## BeCdGe2P4 (space group I-4)
r²SCAN results
remark: signs depend on the cell's orientation
ions' part of the Pockels coefficient (r41): -0.31 pm/V
ions' part of the Pockels coefficient (r63): -0.44 pm/V
ions' part of the Pockels coefficient (r51): -0.02 pm/V
ions' part of the Pockels coefficient (r13): -0.06 pm/V

## hexagonal trisodium bismuthide (space group P63/mmc)
r2SCAN+rVV10 results
nearest neighbours (Na–Bi): 3.12 Å

## RhAuAl2 (space group Cm)
r²SCAN results
permittivity at 633 nm (ε1): 4.8
permittivity at 633 nm (ε2): 21

## KV2TeO8 (space group C2/m)
r²SCAN results
interband ε2 (0.5 eV): 0.00
interband ε2 (0.75 eV): 0.00
interband ε2 (1 eV): 0.01
interband ε2 (1.25 eV): 0.32
interband ε2 (1.5 eV): 6.8
interband ε2 (2 eV): 1.1

## Ti3ZnN (space group Cmcm)
PBEsol+DMFT at 600 K with a fixed double counting, paramagnetic results
paramagnet's gap by DMFT: 0.0 eV
mass enhancement by DMFT: 1.18
electronic heat capacity coefficient γ by DMFT, per formula unit: 11.1 mJ/(mol K²)
instantaneous local moment by DMFT: 1.616 μB
lasting local moment by DMFT: 0.15 μB

## C12H12Br3N2Sb (space group P-1)
r2SCAN+rVV10 results
elastic constant (C44): 2.0 GPa
elastic constant (C55): 2.7 GPa
elastic constant (C66): 22.5 GPa
elastic constant (C14): 0.4 GPa
elastic constant (C15): 1.0 GPa
elastic constant (C16): 21.0 GPa

## YCu2O4 (space group C2/c)
r²SCAN results
distance to the next valence band of its spin: 0.86 eV

## CuN4O10 (space group P21/m)
r2SCAN+rVV10 results
nearest neighbours (N–O): 1.09 Å
nearest neighbours (Cu–O): 1.95 Å

## Cu3Ag (space group C2/m)
r²SCAN results
permittivity at 633 nm (ε1): -11
permittivity at 633 nm (ε2): 6.2

## Y6Bi5Sb (space group C2/m)
r2SCAN+rVV10 results
shear modulus: 37.6 GPa
Young's modulus: 93.5 GPa
Poisson ratio: 0.25
density: 7.62 g/cm³
hydrostatic bulk modulus: 61.1 GPa
universal anisotropy index: 1.1

## Ag2CdP2S6 (space group C2/c)
r2SCAN+rVV10 results
elastic constant (C46): -0.5 GPa

## NaTcF6 (space group P312)
r²SCAN results
energy above hull: 0.0 meV/atom
cohesive energy: 4.12 eV/atom
density: 3.39 g/cm³

## divanadium pentoxide (V2O5) (space group Pnma)
HSE06 results
calculated band gap: 2.84 eV
experimental value: V2O5 (layered bulk V2O5, Pmmn): optical gap = 2.35 eV (optical measurement from earlier literature)

## CsHgAlF6 (space group Imma)
r²SCAN results
electrons per atom (filled shells, Cs 5p): 6.0
band centre from the valence band top (filled shells, Cs 5p): -5.05 eV
electrons per atom (filled shells, Hg 5d): 9.9
band centre from the valence band top (filled shells, Hg 5d): -3.74 eV
electrons per atom (filled shells, Al 3p): 0.5
band centre from the valence band top (filled shells, Al 3p): -4.20 eV

## dilithium peroxide (LiO) (space group Pnma), (001) facet, film 12.3 angstroms in thickness
HSE12s results
surface ionization energy: 5.29 eV

## EuTaO4 (space group P2/c), at 600 K
r²SCAN results
frequency below which heat is carried in 100 nm grains (50%): 81 cm-1
frequency below which heat is carried in 100 nm grains (90%): 407 cm-1